{"compound": "Sc2AlN3", "space_group": "I4/mmm, #139", "method": "PET-OMAD-S (machine-learned potential)", "lowest ω_opt(Γ) (< 0 if imaginary) [cm⁻¹]": 145.6, "mean linear expansion coefficient α at room temperature [ppm/°C]": 11.10, "α⊥c(300 K) [ppm/°C]": 13.34, "αc at room temperature [ppm/°C]": 6.627, "thermodynamic Grüneisen parameter γth at room temperature": 2.327, "constant-pressure heat capacity at room temperature [J/(mol K)]": 113.52}
{"compound": "γ-CuTi-type TiAg", "method": "PET-OMAD-S (machine-learned potential)", "lowest ω_opt(Γ) (< 0 if imaginary) [cm⁻¹]": 92.02, "mean linear expansion coefficient α at room temperature [ppm/°C]": 13.78, "thermodynamic Grüneisen parameter γth at room temperature": 1.936, "constant-pressure heat capacity at room temperature [J/(mol K)]": 48.26, "third-law entropy at 298.15 K [J/(mol K)]": 68.58}
{"compound": "A15 Mo3Ga", "space_group": "Pm-3n", "method": "DFT (PBEsol)", "lowest ω_opt(Γ) (< 0 if imaginary) [cm⁻¹]": 143.2, "mean linear expansion coefficient α at room temperature [ppm/°C]": 6.259, "thermodynamic Grüneisen parameter γth at room temperature": 1.795, "constant-pressure heat capacity at room temperature [J/(mol K)]": 94.24, "third-law entropy at 298.15 K [J/(mol K)]": 112.48}
{"compound": "w-BN", "space_group": "P6_3mc, #186", "system": "pressurized to 4 GPa", "method": "DFT (PBEsol)", "lowest ω_opt(Γ) (< 0 if imaginary) [cm⁻¹]": 468.8, "mean linear expansion coefficient α at room temperature [ppm/°C]": 1.539, "α⊥c(300 K) [ppm/°C]": 1.526, "αc at room temperature [ppm/°C]": 1.564, "thermodynamic Grüneisen parameter γth at room temperature": 0.811, "constant-pressure heat capacity at room temperature [J/(mol K)]": 16.068, "measured": "BN (wurtzite, P63mc) at ambient pressure: linear thermal expansion coefficient = 2.7 10⁻⁶/K (296 K), linear thermal expansion coefficient = 2.3 10⁻⁶/K (in the basal plane, 300 K), linear thermal expansion coefficient = 2.7 10⁻⁶/K (along c, 300 K), heat capacity = 16.63 J/(mol K) (298 K)"}
{"compound": "FeB-type TiB", "method": "DFT (PBEsol)", "lowest ω_opt(Γ) (< 0 if imaginary) [cm⁻¹]": 254.7, "mean linear expansion coefficient α at room temperature [ppm/°C]": 5.645, "thermodynamic Grüneisen parameter γth at room temperature": 1.292, "constant-pressure heat capacity at room temperature [J/(mol K)]": 36.02, "third-law entropy at 298.15 K [J/(mol K)]": 27.46, "measured": "linear thermal expansion coefficient = 8.6 10⁻⁶/K, standard entropy = 30 J/(mol K) (298 K)"}
{"compound": "NbFeSb", "space_group": "F-43m", "system": "at 3 GPa", "method": "DFT (PBEsol)", "lowest ω_opt(Γ) (< 0 if imaginary) [cm⁻¹]": 218.1, "mean linear expansion coefficient α at room temperature [ppm/°C]": 6.020, "thermodynamic Grüneisen parameter γth at room temperature": 1.586, "constant-pressure heat capacity at room temperature [J/(mol K)]": 68.70, "third-law entropy at 298.15 K [J/(mol K)]": 81.78, "measured": "NbFeSb (F-43m) at ambient pressure: linear thermal expansion coefficient = 9 10⁻⁶/K (polycrystal, 99% dense, 300 to 1073 K, push-rod dilatometer)"}
{"compound": "fluorite-type LuH2", "space_group": "Fm-3m", "method": "PET-OMAD-S (machine-learned potential)", "lowest ω_opt(Γ) (< 0 if imaginary) [cm⁻¹]": 995.4, "mean linear expansion coefficient α at room temperature [ppm/°C]": 0.204, "thermodynamic Grüneisen parameter γth at room temperature": 0.040, "constant-pressure heat capacity at room temperature [J/(mol K)]": 30.81, "third-law entropy at 298.15 K [J/(mol K)]": 40.05}
{"compound": "Pt2CuAl", "space_group": "P4/mmm, #123", "method": "PET-OMAD-S (machine-learned potential)", "lowest ω_opt(Γ) (< 0 if imaginary) [cm⁻¹]": 97.99, "mean linear expansion coefficient α at room temperature [ppm/°C]": 9.763, "thermodynamic Grüneisen parameter γth at room temperature": 2.029, "constant-pressure heat capacity at room temperature [J/(mol K)]": 95.52, "third-law entropy at 298.15 K [J/(mol K)]": 136.60}